First-principles data

Task: estimate the r²SCAN+U result for Sr₃ZnCoO₆ (#167).
Answer: modulus of rigidity 58 GPa and modulus of elasticity 150 GPa

Task: estimate the r²SCAN+rVV10 result for Ba₂Au₄GeSb₃ (#115).
Answer: plasma frequency 3.52 eV, vF,rms 6.21 ×10⁵ m/s, ρ0 × λ 26.6 ×10⁻¹⁶ Ω m², lowest plasma frequency ωp 2.59 eV, ωp,max 3.90 eV and resistivity scaling figure of merit ρλ for the best axis 21.7 ×10⁻¹⁶ Ω m²

Task: estimate the r²SCAN+rVV10 and HSE06 result for 2H-LaBr2 (P63/mmc).
Answer: high-frequency dielectric constant 5.94, ionic contribution to the dielectric constant 1.96, index of refraction (n) 2.44, birefringence 0.773, below-gap reflectance 0.175 and αel 14.9 Å³ per formula unit

Task: estimate the r²SCAN+rVV10 result for a sheet of GeSb₂Se₄ (remark: doubtful).
Answer: EA 5.48 eV

Task: estimate the r²SCAN+rVV10 result for VTeSe4 (P-1).
Answer: stiffness coefficient c44 14.3 GPa, stiffness coefficient c55 12.2 GPa, stiffness coefficient c66 15.3 GPa, stiffness coefficient c14 0.1 GPa, stiffness coefficient c15 1.7 GPa and stiffness coefficient c16 2.3 GPa

Q: What does r²SCAN+rVV10 give for AmCl₄ (#2)?
A: The absolute local spin moment on Am including SOC is 5.56 μB and the net spin magnetisation including spin-orbit coupling is 5.84 μB per formula unit.

Task: estimate the a hydrogen-like model (on r²SCAN+rVV10's band mass) result for an interstitial F atom (Fᵢ) in ordered In₀.₁₂₅Ga₀.₈₇₅Sb (#216) (remark: a hydrogen-like estimate).
Answer: acceptor ionization energy ΔEA from the valence band edge 0.02 eV and deepest defect energy level (above the VBM or below the CBM, whichever is closer) 0.02 eV

Q: What does r²SCAN+rVV10 give for D03 Fe₃Si (111)/rhombohedral ZrCl₂ (0001) (remark: this method failed a lab check: work of separation)?
A: The W_sep is 0.443 J m-2.

Task: estimate the r²SCAN result for TiVCP (P-3m1).
Answer: plasma frequency 2.91 eV, vF,rms 3.83 ×10⁵ m/s, ρ0 × λ 23.5 ×10⁻¹⁶ Ω m², lowest plasma frequency ωp 2.88 eV, ωp,max 2.96 eV and resistivity scaling figure of merit ρλ for the best axis 23.1 ×10⁻¹⁶ Ω m²

Measurements on MgP4O6Cl10 (P-1) find a volume of 23.18 Å³/atom (diffraction).
Q: What does r²SCAN+rVV10 give for MgP₄O₆Cl₁₀ (#2)?
A: The volume per atom is 22.2 A^3/atom.

Q: What does HSE give for Mo on the vanadium site (Mo_{V}) in V₂O₅ (#12) (remark: further charges may be stable)?
A: The transition level ε(0/+) measured from the VBM is 2.29 eV and the donor ionization energy (0/+) is 0.85 eV.

Q: What does HSE give for NaEu(C₂O₄)(SO₃)·3H₂O (#2)?
A: The high-frequency dielectric constant is 2.55, the index of refraction (n) is 1.60, the birefringence is 0.065, the below-gap reflectance is 0.053 and the αel is 18.0 Å³ per formula unit.

Q: What does r²SCAN give for Zr4C2S (R-3m)?
A: The real part of the dielectric function at 633 nm is 0.01 and the ε″(633 nm) is 12.

Q: What does r²SCAN+rVV10 give for KHgI (#129)?
A: The ΔEf is -1.03 eV per atom.

Q: What does r²SCAN+rVV10 give for amorphous Zr–Hf–O (28.7 at.% Zr, 4.7 at.% Hf and 66.7 at.% O) (remark: a learned potential made the glass; this method failed its lab check; its conductivities tend to be low)?
A: The thermal conductivity (Allen-Feldman, 300 K) is 0.999 W/(m·K) and the thermal diffusivity at room temperature is 0.393 mm²/s.

Q: What does r²SCAN give for SrPd₂AsH (#63)?
A: The ⟨ε2^inter⟩ (800–2500 nm) is 16.

Q: What does r²SCAN give for BaCe2CoN4 (Cmcm)?
A: The energy separation to the next valence band of the same spin is 0.00 eV.

Q: What does r²SCAN give for chalcopyrite ZnSiP₂ (remark: signs depend on the cell's orientation)?
A: The second harmonic generation (SHG) coefficient d14 is 52.4 pm/V.

Q: What does GGA-PBEsol give for Ga4N3P (Cm)?
A: The ΔEf is -0.35 eV per atom.

Q: What does r²SCAN give for geikielite (MgTiO₃)?
A: The mean Bader basin volume V_Bader of Mg is 4.7 Å3, the mean Bader basin volume V_Bader of Ti is 6.9 Å3 and the mean Bader basin volume V_Bader of O is 13.2 Å3.

Task: estimate the r²SCAN result for Dion–Jacobson layered perovskite CsBiNb₂O₇.
Answer: energy above the convex hull 0.0 meV/atom, energy of cohesion 5.75 eV per atom, D_calc 6.19 g cm⁻³ and SOC-corrected formation energy -2.461 eV per atom

Q: What does r²SCAN+rVV10 give for RbK₂TlBr₄ (#10)?
A: The splitting of the top two valence bands is 0.69 eV.

Task: estimate the r²SCAN+rVV10 result for C₅H₈N₂O₅ (#2).
Answer: rate of change of the band gap with pressure -51.2 meV/GPa, theoretical bandgap volume deformation potential αV 0.93 eV, theoretical direct band gap deformation potential ∂Eg,dir/∂ln V 0.69 eV and bulk modulus 18.2 GPa

Q: What does r²SCAN give for La₃SbN₂ (#59) (at T = 600 K)?
A: The lattice contribution to the thermal conductivity is 1.7 W/(m·K), the lattice thermal conductivity without isotope scattering is 1.7 W/(m·K), the phonon thermal conductivity κph in grains of size 100 nm is 1.5 W/(m·K), the thermal diffusivity due to phonons is 1.0 mm²/s, the volumetric specific heat at constant volume is 1.64 MJ/(m³ K) and the anharmonic linewidth/frequency (heat-capacity-weighted, %) is 4.5.